DFT results

## La2BrCl2 [C2/m, No. 12]
HSE results
calculated band gap: 0.76 eV

## AuCu3-type ScIn3 [Pm-3m], on the lattice of YIn3
GGA-PBEsol results
lowest optical phonon at the zone centre (negative if imaginary): 79.21 cm⁻¹

## KMgInSb2 [Pmc21]
HSE results
calculated least direct gap: 0.60 eV

## rock-salt strontium telluride [Fm-3m, No. 225], ε_biax = +1.6% in the (001) plane
PET-OMat-S (machine-learned potential) results
volume: 39.1 Å³ per atom

## PbIn2Se4 (lead indium selenide) [Cccm, No. 66]
a Pourbaix diagram (r2SCAN+rVV10, with tabulated energies of ions and oxides) results
largest share of its atoms other than O and H that dissolve or leave as gas at pH 1 from −0.7 to 0.7 V: 100 %
volume of the solids with oxygen that it turns into where it is least stable at pH 1 from −0.7 to 0.7 V, over its own: 0.0
largest driving force to decompose in water at pH 1 from −0.7 to 0.7 V: 0.78 eV per atom

## sodium trichloride [Cmcm, No. 63]
r²SCAN results
density: 2.03 g/cm³
energy above competing phases: 28 meV/atom
cohesive energy: 2.32 eV/atom

## MgZn3O4 (magnesium zinc oxide) [Pm-3m, No. 221]
HSE06@PBE results
calculated band gap: 3.01 eV
observed: MgZn3O4 (alloy, P63mc): band gap 3.83 eV (film, optical absorption)

## Si-doped AlGaN (79% Al, [Si] = 10^19 cm⁻³) grown at 810 °C with Δμ(N) = −1.1 eV
r2SCAN (Freysoldt) results
remark: the most electrons that any dose of the donor gives
log10 of the doping limit per cm³: 16.72

## calcium hexafluoroplumbate [Fm-3m, No. 225]
GGA-PBEsol results
calculated band gap: 3.63 eV

## CuFeVO5 [C2/c]
a study of an altermagnet's splitting in HSE06 (with r2SCAN+U's k-mesh correction) results
remark: from a coarse k-mesh
mean altermagnetic splitting in HSE06: 0.073 eV

## BaPd(CO3)2 [R-3]
r²SCAN results
remark: the magnetic order is undecided
largest atomic moment: 1.36 μB
magnetisation: 0.17 T
lead of parallel spins over the best other order: 0.0 meV per magnetic atom

## SbICl2 [P-1, No. 2]
r2SCAN+rVV10 results
density: 3.81 g/cm³
energy above competing phases: 34 meV/atom
cohesive energy: 2.54 eV/atom

## Ru-Ag-Cu compound RuAgCu2 [P3m1, No. 156]
r²SCAN results
remark: without LO-TO splitting
highest zone-center phonon frequency: 241 cm⁻¹

## tantalum monocarbide, slab cut parallel to the (001) plane, ~11 Å thick, outermost Ta replaced by V
r²SCAN results
work function: 4.39 eV

## RaSnS2 (radium tin sulfide) [P-1, No. 2]
r2SCAN+rVV10 results
density: 5.66 g/cm³
cohesive energy: 4.27 eV/atom

## barium iron tantalate [R-3m, No. 166]
r²SCAN results
mean electron effective mass: 10.66 electron masses

## NaOCN [R3m]
HSE results
calculated band gap: 5.96 eV

## RbNaMg3Te4 [P2]
r2SCAN+rVV10 results
density: 3.64 g/cm³
cohesive energy: 3.00 eV/atom

## cesium lead trifluoride [R3c, No. 161]
HSE results
calculated least direct gap: 4.78 eV

## calcite calcium carbonate, under biaxial strain of +1.6% in the (0001) plane, other dimensions fixed
PW91 results
calculated smallest direct gap: 4.992 eV

## PtSe2 [P-3m1]
HSE results
calculated least direct gap: 1.27 eV

## Rh-Ga compound Rh3Ga [P6_3/mmc, No. 194]
GGA-PBE results
density: 11.10 g/cm³
energy above competing phases: 47 meV/atom
cohesive energy: 5.24 eV/atom
states at Fermi level: 0.78 per eV per atom

## KCu2Si [R-3m]
phonons alone in r2SCAN, at 300 K results
mean free path of electrons at 300 K in r2SCAN: 8.6 nm

## delafossite AgTaN2 [R-3m]
GGA-PBE results
hole mass (harmonic mean over directions): 0.334 m_e